{"compound": "Cu2ZrSI4", "space_group": "I4/m", "method": "HSE06", "calculated Eg^dir [eV]": 1.81}
{"compound": "lithium hexafluoroplumbate", "space_group": "P-31m, no. 162", "method": "r2SCAN+rVV10", "remark": "or more", "splitting between the lowest and next conduction bands at the conduction band minimum [eV]": 5.00, "smallest splitting between the lowest and next conduction bands near the conduction band minimum [eV]": 5.00}
{"compound": "HfPb2Si3N8", "space_group": "Pm, no. 6", "method": "PBE", "avg. distance from Pb to its 4 NNs [Å]": 2.166, "avg. distance from Hf to its 4 NNs [Å]": 2.049}
{"compound": "Zr-Pb-Bi compound Zr5Pb3Bi", "space_group": "P6_3/mcm, no. 193", "system": "nonmagnetic calculation", "method": "r2SCAN", "volume per atom [Å^3/atom]": 23.5}
{"compound": "Mg-Pd-Ga compound MgPdGa2", "space_group": "Cmcm, no. 63", "method": "r2SCAN", "net spin moment [μB/atom]": 0.00}
{"compound": "potassium silver cobalt bromide (K2AgCoBr6)", "space_group": "P2_1/c, no. 14", "method": "r2SCAN+rVV10", "largest site-resolved magnetic moment [Bohr magnetons]": 2.26, "magnetic polarization J [T]": 0.08, "abs((N_↑ − N_↓)/(N_↑ + N_↓)) at EF [%]": 99, "E(lowest non-FM order) − E(FM) [meV per magnetic atom]": 26}
{"compound": "RbBa3(N3)Te3", "space_group": "P2/m, no. 10", "method": "DD-r2SCANH with spin-orbit coupling", "calculated energy band gap [eV]": 2.99}
{"compound": "scandium iron ruthenium silicide (ScFeRu3Si3)", "space_group": "R-3m, no. 166", "method": "r2SCAN", "volume per atom [Å^3/atom]": 12.7}
{"compound": "Ge, doped with 10^20.2 cm⁻³ Ga, grown at 650 °C", "method": "VASP (PBEsol)", "remark": "in holes, at the solubility limit", "log₁₀ of the upper limit on doping in cm⁻³": 20.80}
{"compound": "Al2NP", "space_group": "R3m, no. 160", "method": "PET-OMAD-S (machine-learned potential)", "compression modulus [GPa]": 115}
{"compound": "BaAcPt2Sb2", "space_group": "P-3m1", "method": "r2SCAN", "resistivity ρ at 300 K [μΩ·cm]": 28.4}
{"compound": "zinc-blende ZnS", "system": "under 2.5 GPa pressure", "experimental value": "ZnS (F-43m) at ambient pressure: longitudinal speed of sound = 5.398 km/s (295 K, Voigt-Reuss-Hill average of measured elastic constants), transverse speed of sound = 2.78 km/s (from the shear modulus and density); ZnS (sphalerite, F-43m) at ambient pressure: Poisson's ratio = 0.29 (CVD material); ZnS (β (cubic), F-43m) at ambient pressure: Debye temperature = 340 K (single crystal)", "method": "PBEsol", "ν_VRH": 0.330, "longitudinal wave velocity of the polycrystalline aggregate [km s⁻¹]": 5.619, "polycrystalline transverse sound velocity [km s⁻¹]": 2.830, "Debye temperature ΘD from the average sound velocity [K]": 356.0}